When Sc substituting for Ba in cubic BaSnO3 (Pm-3m) (25% Sc) is calculated with r2SCAN, the calculated largest energy gap near the Fermi level is 2.084 eV and the calculated energy separation between the highest filled and lowest empty states is 0.000 eV. Experimentally, undoped BaSnO3 (perovskite, Pm-3m) has a band gap of 3.1 eV. When O2 Zn1 (#205) is calculated with optB86b-vdW, the calculated largest energy gap near the Fermi level is 2.410 eV and the calculated energy separation between the highest filled and lowest empty states is 2.410 eV. When O2 Zn1 (Pa-3) is measured, the band gap is 4.6 eV (nanostructure, optical absorption).